Experiment gives Fe2As (P4/nmm) a = 3.628, c = 5.978 Å (295 K, powder X-ray diffraction).
Task: estimate the PBEsol result for Fe2As (space group P4/nmm).
Answer: cell parameter a 3.555 Å and c 5.780 Å

Q: What does HSE06 give for oxygen replacing fluorine in CuSrSF (space group #129)?
A: The (0/1-) level relative to the valence band maximum is 0.14 eV and the (0/1-) level's depth below the conduction band minimum is 2.73 eV.

Q: What does r2SCAN give for Al5PtNi2 (space group #44)?
A: The electronic density of states near the Fermi level (within about 0.2 eV) is 0.265 states/eV per atom.

Task: estimate the r²SCAN+rVV10 result for HgK6O2 (space group #162).
Answer: avg. Bader charge (K) 0.70 e, avg. Bader charge (Hg) -1.18 e and avg. Bader charge (O) -1.51 e

Task: estimate the r²SCAN+U result for SnMnF6 (space group #148).
Answer: largest on-site spin moment (sphere-integrated) 4.27 Bohr magnetons

Task: estimate the r2SCAN result for SnPdRhSc (space group #216).
Answer: real dielectric function ε1(633 nm) 0.60 and imaginary part of the dielectric function at 633 nm 10

Task: estimate the GW (G₀W₀@HSE06) result for β-oxalic acid (C2H2O4).
Answer: theoretical smallest direct gap 7.658 eV

Task: estimate the r²SCAN+rVV10 result for Bi10Ba11 (space group #139).
Answer: total magnetic moment per atom 0.07 μ_B/atom

Q: What does PBEsol give for Nb2TiSi2 (space group #127)?
A: The single-crystal elastic constant C33 is 323.1 GPa, the single-crystal elastic constant C44 is 150.2 GPa, the ν (Hill average) is 0.222, the polycrystalline longitudinal sound velocity is 7.657 km s⁻¹, the S-wave velocity of the polycrystalline material is 4.578 km s⁻¹ and the Debye characteristic temperature from elastic data is 607.9 K.

Task: estimate the r²SCAN with hybrid band edges result for the amorphous Si0.7Mg0.3O1.7/GaN heterojunction (remark: a learned potential made the glass; this method failed a lab check: barrier for electrons).
Answer: conduction-band offset ΔEc (barrier for electrons) 3.728 eV

Task: estimate the LDA+SOC result for InCdRhIr (space group #216).
Answer: formation energy per atom -0.12 eV atom⁻¹

Task: estimate the HSE06 + spin-orbit coupling result for CB electrons in Sc2S3O12 (space group #167) (remark: The electrons are so heavy that they may hop rather than move in bands, which the calculation assumes).
Answer: Seebeck coefficient at 300 K and a carrier concentration of 1e+18 cm⁻³ -728 uV/K, Seebeck coefficient at 300 K and a carrier concentration of 1e+19 cm⁻³ -529 uV/K, Seebeck coefficient at 300 K and a carrier concentration of 1e+20 cm⁻³ -331 uV/K and Seebeck coefficient at 300 K and a carrier concentration of 1e+21 cm⁻³ -139 uV/K

Task: estimate the r²SCAN+U + spin-orbit coupling result for NiBaO2 (space group #63).
Answer: Sa (undoped, 900 K) -767 uV/K, undoped thermopower at 900 K with ∇T along b -952 uV/K and undoped c-axis Seebeck coefficient at 900 K 416 uV/K

Q: What does r2SCAN give for ZnCu6O8 (space group #225)?
A: The wavelength of the dip in reflectivity is 600 nm and the dip reflectance is 25 %.

Task: estimate the r2SCAN result for Ga3Rh2Sr2 (space group #12).
Answer: electronic density of states near the Fermi level (within about 0.4 eV) 0.420 states/eV per atom

Task: estimate the r²SCAN+rVV10 result for C4H4AgN3O2 (space group #29).
Answer: band gap pressure coefficient -87.2 meV/GPa, theoretical volume deformation potential of the band gap aV 1.72 eV and bulk modulus (K) 19.7 GPa

Q: What does r2SCAN give for RhAc4O7 (space group #12)?
A: The Rh spin moment magnitude (with SOC) is 0.59 Bohr magnetons and the net μ_spin (SOC) is 0.99 μB per formula unit.

Task: estimate the WC result for Al2Co3Fe (space group #123) (+1% uniaxial strain along [001]).
Answer: electronic density of states near the Fermi level (within about 0.2 eV) 0.374 states/eV per atom, spin polarisation near the Fermi level 26.69 %, largest atomic spin magnetic moment 2.775 Bohr magnetons, magnetocrystalline anisotropy energy (positive for an easy axis) 0.039 meV/atom, magnetocrystalline anisotropy constant K (K > 0 for an easy axis) 0.543 MJ/m³ and local orbital moment on the most magnetic species 0.066 Bohr magnetons

Q: What does r2SCAN give for Al4PtIrSr2 (space group #38)?
A: The theoretical band gap is 0.00 eV.

Q: What does r2SCAN give for Fr2(NH3)H2 (space group Cm)?
A: The number of electrons in occupied 2p states per N atom is 4.4, the VBM-referenced center of mass of the occupied N 2p partial DOS is -5.55 eV, the number of electrons in occupied 1s states per H atom is 0.9 and the VBM-referenced center of mass of the occupied H 1s partial DOS is -2.38 eV.

Q: What does r²SCAN+rVV10 give for Ti2MnS6 (space group #12)?
A: The electron effective mass is 0.78 m₀.

Task: estimate the r2SCAN result for melt-quenched amorphous yttrium silicon magnesium oxide (Si/(Y+Si+Mg) = 0.37, Mg/(Y+Si+Mg) = 0.2) (remark: a learned potential made the glass).
Answer: per-atom formation energy -3.324 eV atom⁻¹

Q: What does HSE06 give for PbTlYI6 (space group #149) (remark: doubtful)?
A: The electron effective mass is 1.75 m₀.

Task: estimate the r²SCAN+U and HSE06 result for NaFe(SO4)F·2H2O (space group #11).
Answer: frequency of the most intense IR-active phonon 3600 cm⁻¹, absolute infrared intensity of the most intense band 1684 km/mol, total intensity of the IR-active modes 9712 km/mol and highest longitudinal-optic (LO) polar mode frequency 3636 cm⁻¹

Q: What does r2SCAN give for AlFe (space group #74)?
A: The average energy of a set of vacancies is 1.33 eV.

Q: What does r²SCAN with HSE06 band edges give for germanium replacing boron in δ-BiB3O6 (site 4a at 0.0 0.82 0.08)?
A: The (1+/1-) level relative to the valence band maximum is 4.07 eV and the (1+/1-) level's depth below the conduction band minimum is 1.30 eV.

Q: What does SCAN give for Pb5CdSe6 (space group C2/m) (remark: doubtful)?
A: The electron effective mass is 0.19 m₀.

Q: What does r²SCAN+U give for FeBa2TeO6 (space group #139)?
A: The closest Te–O contact distance is 1.93 Å, the closest Fe–O contact distance is 2.04 Å and the closest Ba–O contact distance is 2.88 Å.

Task: estimate the r2SCAN result for AlCdLa3S7 (space group #173).
Answer: formation energy per atom -1.99 eV atom⁻¹

Task: estimate the r2SCAN result for Nb5HfC4 (space group #12).
Answer: unscreened intraband plasma energy 3.05 eV, minimum unscreened plasma energy over polarizations 2.27 eV, position of the lowest plasmon resonance 22.37 eV, percentage of solar radiation absorbed by an opaque slab 46 %, luminous transmittance T_lum for a 10 nm thin film 24 % and width of the photon-energy range with hyperbolic dispersion 0.00 eV

Task: estimate the Boltzmann equation in r²SCAN, with K's mass set to 138.9 result for Sn2LaKTe2O12 (space group #149) (temperature: 300, mass of: K, mass: 138.9).
Answer: average lattice thermal conductivity at 300 K (BTE, r2SCAN) with the atomic mass of one element changed 3.74 W/m-K, r2SCAN Boltzmann-transport lattice thermal conductivity κl along the best-conducting direction at 300 K after mass substitution on one element 5.14 W/m-K, lowest directional κL at 300 K (r2SCAN, phonon BTE, mass of one element altered) 0.95 W/m-K, lattice thermal conductivity anisotropy κ_max/κ_min at 300 K with one element's mass changed (BTE, r2SCAN) 5.43, κ_lat (avg., isotopically pure, 300 K, r2SCAN-BTE, mass of one element modified) 3.79 W/m-K and mean relative phonon linewidth at 300 K (BTE, r2SCAN, one element's mass changed) 1.24 %

Task: estimate the r²SCAN+rVV10 result for C13H20ClGaN2O2 (space group #2).
Answer: energy above the hull (EAH) 148 meV/atom, cohesive energy of the solid 4.55 eV atom⁻¹ and calculated density 1.63 g/cm³